| Formula | Symmetry | Case | Theory | Remark | Result | measured |
|---|---|---|---|---|---|---|
| VMoSiC3 | P3m1 | - | HSE12s | - | calculated energy gap 0.0 eV | - |
| rhodochrosite (manganese(II) carbonate) | R-3c, no. 167 | - | revPBE | - | spin magnetic moment of Mn 4.26 μ_B | ordered moment 5 μB (calcite, for Mn) |
| DyPbTlBr6 | P-31c, no. 163 | - | r2SCAN+rVV10 | 4f levels left out | calculated energy gap 3.9 eV | - |
| Ag5In2F12 | C2/m | - | r2SCAN shifted to the HSE06 gap | - | long-wavelength limit of the optical refractive index n∞ 2.09; ε∞ 4.36; long-wavelength Δn 0.845; birefringence at 589 nm 3.338; lowest photon energy with direct absorption coefficient α_dir ≥ 1 μm⁻¹ 1.70 eV | - |
| tungsten diphosphide | Immm, no. 71 | - | DFT (r2SCAN) | - | atomic volume 15 Å^3/atom | WP2 (Cmc21): volume 14.64 Å³/atom (diffraction) |
| AlZnRbAs2 | Cmme, no. 67 | - | r2SCAN+SOC | - | valence-band spin-splitting energy 0.00 meV; spin-splitting coefficient αVB 0.00 eV Å; spin-orbit-induced spin splitting in the conduction band 0.00 meV; spin-splitting strength α in the conduction band 0.00 eV Å | - |
| Tb on AlGaSb2 (110) | - | - | DFT (r2SCAN) | - | interface energy -2.21 J m⁻² | - |
| glassy Ge0.24As0.36Te0.4 | - | - | r2SCAN with HSE06's shift | a learned potential made the glass; this method failed a lab check: Tauc gap, between like materials | calculated Tauc gap 0.620 eV | - |
| BiIrSe | P213 | Se vacancy, in the growth that favours it most | r2SCAN with HSE06 band edges | further charges may be stable | ΔHf (EF = E_VBM + Eg/2) 2.63 eV | - |
| GaIn3IrCa | Pmma, no. 51 | - | DFT (r2SCAN) | - | imaginary part of the dielectric constant due to interband transitions at 0.5 eV 21; imaginary part of the dielectric constant due to interband transitions at 0.75 eV 24; imaginary part of the dielectric constant due to interband transitions at 1 eV 20; imaginary part of the dielectric constant due to interband transitions at 1.25 eV 23; imaginary part of the dielectric constant due to interband transitions at 1.5 eV 34; imaginary part of the dielectric constant due to interband transitions at 2 eV 33 | - |
| Sr2Zn4SnGe3 | P-4m2 | - | DFT (r2SCAN) | - | NN Zn–Ge separation 2.46 Å; NN Zn–Sn separation 2.70 Å; NN Sr–Ge separation 3.35 Å | - |
| PtSn4S2Se8 | P3m1, no. 156 | neutral V_Se center (site 7 of 8), 45-atom cell, from the pure elements | GAM | doubtful: it includes the strain energy of another functional's geometry | E_form 0.5 eV | - |
| orthorhombic molybdenum monoboride | - | +1% biaxial strain in the (010) plane | DFT (PBEsol) | - | atomic volume 10 Å^3/atom | unstrained MoB (I41/amd): volume 10.23 Å³/atom (diffraction) |
| NbAlBaO5 | C2/c, no. 15 | Er_Ba center, in the growth that favours it most | r2SCAN with HSE06 band edges | further charges may be stable | formation energy (charge +1, Fermi level at VBM) -3.35 eV; formation energy (charge 0, Fermi level at VBM) 0.51 eV | - |
| CuNa2CsO2 | I4/mmm, no. 139 | - | r2SCAN+SOC | - | valence-band spin-splitting energy 0.00 meV; spin-splitting coefficient αVB 0.00 eV Å; spin-orbit-induced spin splitting in the conduction band 0.00 meV; spin-splitting strength α in the conduction band 0.00 eV Å | - |
| IrOs2FeMn2 | C2/m, no. 12 | - | DFT (r2SCAN) | - | modulus of rigidity (G) 130 GPa; modulus of elasticity in tension 328 GPa | - |
| K4SnO4 | P-1 | K vacancy, site 2i at 0.26 0.91 0.33, in the growth that favours it most | r2SCAN with HSE06 band edges | further charges may be stable | ΔHf (EF = E_VBM + Eg/2) 1.20 eV | - |
| bismuth(III) arsenate | P21/c, no. 14 | at 300 K | DFT (r2SCAN) | - | size of cubic forces relative to harmonic forces in per cent for classical thermal motion 15; % of heat-carrying phonon scattering from 4ph processes 14; coherences' conductivity κC as a percentage of total lattice thermal conductivity 30 | - |
| (1 0 0) AlPt5 surface | C2/m, no. 12 | 17.2 Å film | DFT (PBEsol) | - | DOS near EF (about ±0.2 eV) 0.817 states/eV per atom | - |
| CsPbF3 | R3c | - | DFT (r2SCAN) | - | convex hull distance ΔE_hull 0.0 meV per atom; cohesive energy of the solid 3.93 eV/atom; density 5.97 g/cm^3; formation energy with SOC -2.636 eV/atom | CsPbF3 (Pm-3m): density 6 g/cm³ |
| Y5Si3 | I4/mcm | - | DFT (r2SCAN) | - | logarithmic volume derivative of the magnetic moment 0.86; inverse volume compressibility 65.1 GPa | - |
| Mo5S6 | P-31c, no. 163 | - | DFT (r2SCAN) | - | calculated energy gap 0.0 eV | - |
| P-62m Pd2Si (11-21)/P42/mnm MoO2 (101) | - | - | r2SCAN+rVV10 | - | work of separation W_sep 1.82 J m⁻²; shortest interatomic distance across the interface 1.70 Å | - |
| Ba4Sb2O | I4mm, no. 107 | - | r2SCAN+rVV10 | - | atomic volume 36 Å^3/atom | Ba4Sb2O (I4/mmm): volume 33.55 Å³/atom (diffraction) |
| Bi2Mg6PN | Fm-3m, no. 225 | - | r2SCAN+SOC | The undoped crystal's own electrons and holes change the coefficient by 10 μV/K or more up to 10¹⁸ per cm³ at 600 K and up to 10¹⁹ at 900 K, and the second set's often at heavier doping and lower temperature too. Those values hang on the gap, and on giving electrons and holes the same relaxation time. r2SCAN usually makes a gap too narrow. HSE06 gives these bands a gap of 0.61 eV | undoped Seebeck coefficient at 300 K in the density-of-states scattering model -810 μV K⁻¹; undoped Seebeck coefficient at 600 K in the density-of-states scattering model -300 μV K⁻¹; undoped Seebeck coefficient at 900 K in the density-of-states scattering model -172 μV K⁻¹ | - |
| Na2Sr2NpO6 | C2/m | - | r2SCAN+U | - | principal component of the electric field gradient at the sodium site -1.67 ×10²¹ V/m²; EFG asymmetry parameter η at the Na site 0.35; modulus of the sodium nuclear quadrupole coupling e²Qq/h 4.19 MHz; highest Na NQR frequency 2.14 MHz; principal component of the electric field gradient at the strontium site 7.54 ×10²¹ V/m²; EFG asymmetry parameter η at the Sr site 0.26 | - |
| Ge2OF2 | C2/m, no. 12 | - | GW (G0W0 from r2SCAN) | - | calculated energy gap 5.4 eV | - |
| Pd5HfSi | P4/mmm, no. 123 | - | DFT (r2SCAN) | - | average Bader volume of Hf 12.4 Å³; average Bader volume of Pd 17.2 Å³; average Bader volume of Si 10.6 Å³ | - |
| half-Heusler RhHfSb | - | hole-type charge carriers | r2SCAN+SOC | The undoped crystal's own electrons and holes change the coefficient by 10 μV/K or more up to 10¹⁸ per cm³ at 900 K, and the second set's often at heavier doping and lower temperature too. Those values hang on the gap, and on giving electrons and holes the same relaxation time. HSE06 gives these bands a gap of 1.44 eV | 600 K Seebeck coefficient when doped to 1e+18 carriers per cubic centimeter 642 μV K⁻¹; 600 K Seebeck coefficient when doped to 1e+19 carriers per cubic centimeter 444 μV K⁻¹; 600 K Seebeck coefficient when doped to 1e+20 carriers per cubic centimeter 252 μV K⁻¹; 600 K Seebeck coefficient when doped to 1e+21 carriers per cubic centimeter 92 μV K⁻¹ | - |
| InAuSb2 | P2/m, no. 10 | - | r2SCAN+rVV10 | - | NN Au–Sb separation 2.76 Å; NN Au–In separation 3.03 Å | - |
| Al2SrSb2O7 | R32, no. 155 | - | DFT (r2SCAN) | without LO-TO splitting | maximum zone-center phonon frequency (no LO-TO splitting) 981 cm^-1 | - |
| rhombohedral Bi | R-3m | -1.6% biaxial strain in the (11-20) plane | DFT (r2SCAN) | - | DOS near EF (about ±0.2 eV) 0.073 states/eV per atom; strain-induced change in total energy 3.044 meV per atom; average in-plane stress (σxx + σyy)/2 (tensile > 0) -0.910 GPa | - |